Computed values

[r2SCAN+U] Cr4OF11 in C2, at 300 K: lattice thermal conductivity (a) = 16 W/(m K), lattice thermal conductivity (b) = 12 W/(m K), lattice thermal conductivity (c) = 12 W/(m K)
[OFR2] Bi1 Sc2 Sn3 in I4_1/amd, neutral Sc interstitial (Sc_i), 24-atom cell: density of states within about 0.4 eV of the Fermi level = 0.508 states/eV per atom
[LDA] AlIn2BNP3 in Cm (remark: doubtful: it includes the strain energy of another functional's geometry): formation energy = -0.2 eV/atom
[r²SCAN] Al1 B2 Fe2 in Cmmm: density of states within about 0.2 eV of the Fermi level = 0.174 states/eV per atom, spin polarisation near the Fermi level = 35.03 %, largest spin moment on one atom = 1.572 μB; vs measured: ordered moment 1.19 μB (powder, for Fe, 2 K, saturation magnetization per Fe atom)
[B3LYP] AlB2-type zirconium diboride: elastic constant C33 = 435 GPa, elastic constant C44 = 244 GPa, elastic constant C66 = 252 GPa; vs measured: C33 436.1 GPa (single crystal, 300 K), C44 247.5 GPa (single crystal, 300 K), C66 255.4 GPa (single crystal, 300 K, rectangular parallelepiped resonance)
[TPSS] Ga8 P7 Sb1 in I-42m, +1.6% biaxial strain in the (001) plane: hole mass (harmonic mean over directions) = 0.192 m_e
[r²SCAN] Cu2 Ni1 Zr3 in Cmmm: shear modulus = 33.9 GPa, Young's modulus = 93.6 GPa, Poisson ratio = 0.38, density = 7.49 g/cm³, hydrostatic bulk modulus = 128 GPa
[r2SCAN+rVV10 with HSE06 band edges] Al2 Mg2 Se5 in P-3m1, Mg antisite on the Al site (Mg_Al), in the growth that favours it most (remark: further charges may be stable): formation energy with Fermi level at valence band top (charge 0) = 0.16 eV, formation energy with Fermi level at valence band top (charge -1) = 0.73 eV
[r2SCAN+rVV10 shifted to the HSE06 gap] Bi1 Sb3 Te6 in P2_1/m: calculated onset above band gap = 0.27 eV, onset of direct absorption at 10 per μm = 1.24 eV, direct absorption at 589 nm = 63 per μm, efficiency of an ideal solar cell 0.5 μm thick by direct absorption = 16.3 %
[r²SCAN] Au1 Ga6 Y1 in P4/mmm: width of hyperbolic range = 0.00 eV, mean interband ε2 from 800 to 2500 nm = 61
[r²SCAN] Au1 Eu1 In1 in Pnma, neutral In vacancy (V_In), In-rich: formation energy = 1.6 eV
[r2SCAN+rVV10] C19H18O2 in Cc: hole mass (at 10° from c) = 4.9 m_e, hole mass (along b) = 21 m_e, hole mass (at 10° from the normal to the bc plane) = 27 m_e
[HSE] Ca5 Mn8 O24 Sr3 in P4/mmm: calculated band gap = 2.1 eV
[r²SCAN] Ho1 K1 O12 P4 in C2/c, at 600 K: lattice thermal conductivity within one 100 nm grain (a) = 1.1 W/(m K), lattice thermal conductivity within one 100 nm grain (b) = 0.97 W/(m K), lattice thermal conductivity within one 100 nm grain (c) = 0.97 W/(m K)
[HSE12] α-nitrogen in Pa-3, at 1.5 GPa (remark: doubtful: the result may owe much to the strain of another method's geometry): calculated smallest direct gap = 9.918 eV; vs measured: N2 (Pa-3): optical gap 8.5 eV (film, 6 K, VUV absorption)
[RPA+ on r2SCAN's orbitals] copper(I) oxide (Cu2O), Ni hopping between interstitial positions, cuprite, charge state 0 (remark: At the highest saddle the closed shell isn't the lowest electronic state; this method missed its lab check): migration barrier (in all three dimensions) = 0.92 eV